First-principles data

We ran LDA on rhombohedral WTe2 in #160 and found that its cell volume per atom is 24.1 Å^3/atom.
When trigonal CsNaSbCl6 in #149 is calculated with r2SCAN+rVV10, the shortest Sb–Cl distance is 2.53 Å, the shortest Na–Cl distance is 2.76 Å and the shortest Cs–Cl distance is 3.43 Å.
We ran PBEsol on La4YLiS8 in I-4 and found that its heat of formation is -2.15 eV/atom.
We ran r2SCAN+D3(BJ) on triclinic C9H5N in #2 (at 3 gigapascals) (remark: doubtful) and found that its electron band mass is 3.12 m_0.
When rhombohedral CaMg2Cu2Sn2 in #166 is calculated with r2SCAN, the electronic density of states at the Fermi level N(E_F) is 0.21 per eV per atom.
When YMg2Ag in Cmcm is calculated with r2SCAN, the reflectance (λ = 450 nm) is 74 %, the reflectance (λ = 550 nm) is 71 %, the reflectance (λ = 633 nm) is 70 % and the reflectance (λ = 650 nm) is 70 %.
We ran PBEsol on tetragonal AgGaSiSe4 in #82 and found that its electron band mass is 0.17 m_0.
When Gd2Ni2O5 in P4/mmm is calculated with r2SCAN+U, the heat of formation is -2.39 eV/atom.
When interstitial Se in Zn4TeSe3 in R3m (in the growth that favours it most) is calculated with r2SCAN+rVV10 with HSE06 band edges (remark: further charges may be stable), the E_form at the VBM (q = 0) is 2.72 eV and the E_form at the VBM (q = -2) is 5.88 eV.
We ran PET-MAD, on structures that it relaxed and DFT didn't on the (021) surface plane of orthorhombic Cu3InBi2 in #63 (remark: on (021), nearest to Cu) and found that its dissociative adsorption barrier of gas-phase H2 (MLIP, on MLIP-relaxed structures) is 0.70 eV, its transition-state energy for H2 dissociation (MLIP energies and geometries) is 0.70 eV and its H2 dissociation final-state energy E_FS (adjacent fragments, ML potential energies and geometries) is 0.25 eV.
When the (121) surface plane of distorted antiperovskite Ca3AsN (top layer 4 Ca, then Ca, from the bulk band edges) is calculated with r2SCAN, the surface IP is 1.85 eV.
We ran r2SCAN on monoclinic Ba2ZrPbO6 in #12 and found that its cell volume per atom is 15.3 Å^3/atom.
We ran r2SCAN on orthorhombic BaCaSn in #62 (T/K = 600) and found that its median mean free path of heat carriers is 14 nm, its median group velocity of heat-carrying phonons is 1.8 km s⁻¹ and its median phonon lifetime (heat-carrying modes) is 7.1 ps.
We ran r2SCAN+SOC on tetragonal Pt2RhAuZn2 in #139 and found that its DOS within ~0.4 eV of E_F is 0.620 states/eV per atom and its ΔH_mix relative to Pt3AuZn2 (P4/mmm) and Rh3AuZn2 (P4/mmm) is -1.503 meV/atom.
When cubic ordered GaSb0.75As0.25 in #215 is calculated with r2SCAN with spin–orbit coupling (remark: The undoped crystal's own electrons and holes change the coefficient by 10 μV/K or more up to 10¹⁹ per cm³ at 300 K, up to 10¹⁹ at 600 K and up to 10²⁰ at 900 K, and the second set's often at heavier doping and lower temperature too. Those values, of which some even have their sign reversed, hang on the overlap, and on giving electrons and holes the same relaxation time. r2SCAN can close a real gap. HSE06 gives these bands a gap of 0.27 eV), the S_undoped(300 K) is -4 μV/K, the S_undoped(600 K) is -7 μV/K and the S_undoped(900 K) is -8 μV/K.
We ran r2SCAN+rVV10 on Pm-3m Ca3BiN (110) on top of Fm-3m SrF2 (110), fit 2 and found that its W_sep is 0.619 J/m2, its shortest film–substrate distance is 2.27 Å and its dipole-induced potential shift at the interface is 0.809 eV.
When cubic Cu3N in #221 (under uniaxial strain of +3% in the [111] direction, other dimensions fixed) is calculated with HSE06 (remark: without LO-TO splitting), the maximum zone-center phonon frequency (no LO-TO splitting) is 635 cm⁻¹. When Cu3N (cubic anti-ReO3, Pm-3m) is measured, the highest zone-centre phonon is 629.1 cm⁻¹ (film, FTIR reflectivity and transmissivity).
When the (10-10) surface plane of hexagonal ScCuGe in #189 (16.7 Å slab) is calculated with r2SCAN+SOC, the DOS within ~0.2 eV of E_F is 0.235 states/eV per atom.
We ran r2SCAN with spin–orbit coupling on tetragonal TiCo2Zn in #123 and found that its μ_orb of Co (spins ∥ c) is 0.039 μ_B and its Co orbital moment for magnetization along the a axis is 0.043 μ_B.
We ran r2SCAN+rVV10 on LaCuTe2 in P2/m and found that its rms atomic displacement of lanthanum per Cartesian direction at 298 K is 0.098 Å, its rms atomic displacement of copper per Cartesian direction at 298 K is 0.128 Å and its rms atomic displacement of tellurium per Cartesian direction at 298 K is 0.103 Å.
When tetragonal Fe3Pt4Si in #139 is calculated with PBEsol, the second-order elastic constant C13 is 173.9 GPa, the second-order elastic constant C33 is 330.8 GPa, the second-order elastic constant C44 is 87.71 GPa, the highest spin moment of any atom is 2.927 μ_B, the polycrystalline Poisson's ratio ν (Hill average) is 0.337 and the isotropic aggregate V_P is 4.763 km s⁻¹.
We ran PET-OMAD-S (machine-learned potential) on V5Ag in Cmmm and found that its bulk modulus K is 173 GPa.
When the (01-12) surface of dolomite-type SrSn(BO3)2 in R-3 is calculated with r2SCAN, the surface energy per unit area is 0.88 J/m2.
We ran r2SCAN on monoclinic Sc4Sb2AsS in #10 and found that its unscreened plasma energy of the conduction electrons is 3.54 eV, its minimum Drude plasma frequency over polarization directions is 3.28 eV, its lowest plasmon energy ħω_pl is 16.84 eV, its percentage of solar radiation absorbed by an opaque slab is 59 %, its visible transmittance T_vis at a film thickness of 10 nm is 36 % and its hyperbolic bandwidth is 0.00 eV.
When monoclinic Al2CrO5 in #15 is calculated with r2SCAN+U, the averaged Al self-IFC is 313 N/m, the averaged Cr self-IFC is 448 N/m and the averaged O self-IFC is 280 N/m.
When InSbSe4 in P2/m is calculated with r2SCAN+rVV10, the heat of formation is -0.34 eV/atom.
When hexagonal SrMgSn in #186 is calculated with r2SCAN, the intraband plasma frequency is 0.81 eV, the Fermi-surface rms average of v_F is 3.69 ×10⁵ m/s, the ρλ is 290 ×10⁻¹⁶ Ω m², the smallest principal plasma frequency is 0.80 eV, the max. plasma freq. is 0.83 eV and the best-axis ρλ is 279 ×10⁻¹⁶ Ω m².
We ran r2SCAN+rVV10 on Fm-3m NbC (100) on top of Fm-3m NbN (100) and found that its W_sep is 3.22 J/m2, its shortest film–substrate distance is 2.24 Å and its Φ(NbC) − Φ(NbN) is 0.430 eV.
We ran r2SCAN+rVV10 on monoclinic Ge(SO4)2 in #15 (remark: without LO-TO splitting) and found that its maximum zone-center phonon frequency (no LO-TO splitting) is 1390 cm⁻¹.
We ran r2SCAN+rVV10 with HSE06 band edges on the point defect N(Te) in cubic Cd3BeTe4 in #215 (at the allowed chemical potentials that minimize its formation energy) and found that its E_form at the VBM (q = +1) is 4.97 eV, its E_form at the VBM (q = 0) is 4.42 eV and its E_form at the VBM (q = -1) is 4.54 eV.
We ran rVV10 on trigonal Hf2ReS3Te3 in #156 and found that its lowest zone-center optical phonon frequency (negative if imaginary) is 16.18 cm⁻¹.
When monoclinic C5H6O7U in #4 is calculated with r2SCAN+rVV10, the VB effective density of states at 300 K is 1.3e+21 per cm³ and the E(VB) − E(VB−1) is 0.00 eV.